{"formula": "Nb2Cu3Ir", "sg": "P6_3/mmc, no. 194", "xc": "MACE-MPA-0 (machine-learned potential)", "remark": "without LO-TO splitting", "ω_max(Γ) [1/cm]": 330}
{"formula": "Y2HfAl9", "sg": "P4/mmm, no. 123", "xc": "DFT-r2SCAN", "zz component of the Y electric-field-gradient tensor in its principal axis system [×10²¹ V/m²]": 1.82, "EFG asymmetry parameter η at the Y site": 0.00, "zz component of the Hf electric-field-gradient tensor in its principal axis system [×10²¹ V/m²]": -8.29, "EFG asymmetry parameter η at the Hf site": 0.00, "abs(CQ) for Hf [MHz]": 676, "highest Hf NQR frequency [MHz]": 145}
{"formula": "ZnSc9N10", "sg": "P4/m, no. 83", "case": "(3 1 0) surface plane", "xc": "DFT-r2SCAN", "work function [eV]": 4.25}
{"formula": "Na2SiO2(OH)2·5H2O", "sg": "P2_1, no. 4", "xc": "r²SCAN+rVV10", "cell volume per atom [Å^3/atom]": 8.3, "lab value": "volume = 8.80 Å³/atom (diffraction)"}
{"formula": "Ti2O3F", "sg": "Pnnm, no. 58", "xc": "r²SCAN+U", "11 component of the elastic stiffness tensor in Voigt notation [GPa]": 345, "12 component of the elastic stiffness tensor in Voigt notation [GPa]": 197, "13 component of the elastic stiffness tensor in Voigt notation [GPa]": 138, "22 component of the elastic stiffness tensor in Voigt notation [GPa]": 302, "23 component of the elastic stiffness tensor in Voigt notation [GPa]": 136, "33 component of the elastic stiffness tensor in Voigt notation [GPa]": 367}
{"formula": "SrCoAs2O7", "sg": "P2_1/c, no. 14", "xc": "r²SCAN+U", "highest spin moment in any atom-centred sphere [Bohr magnetons]": 2.57, "total energy of the lowest non-AM ordering minus that of the lowest AM ordering [meV per magnetic atom]": -0.1}
{"formula": "LuBi2O4Cl", "sg": "P4/mmm", "case": "holes", "xc": "HSE06 with spin–orbit coupling", "Seebeck coefficient S at T = 300 K and doping concentration 1e+18 cm⁻³ [μV K⁻¹]": 572, "Seebeck coefficient S at T = 300 K and doping concentration 1e+19 cm⁻³ [μV K⁻¹]": 374, "Seebeck coefficient S at T = 300 K and doping concentration 1e+20 cm⁻³ [μV K⁻¹]": 186, "Seebeck coefficient S at T = 300 K and doping concentration 1e+21 cm⁻³ [μV K⁻¹]": 66}
{"formula": "PtAuTeO6", "sg": "C2/c, no. 15", "xc": "DFT-r2SCAN", "magnitude of the Au spin magnetic moment with spin-orbit coupling [Bohr magnetons]": 0.41}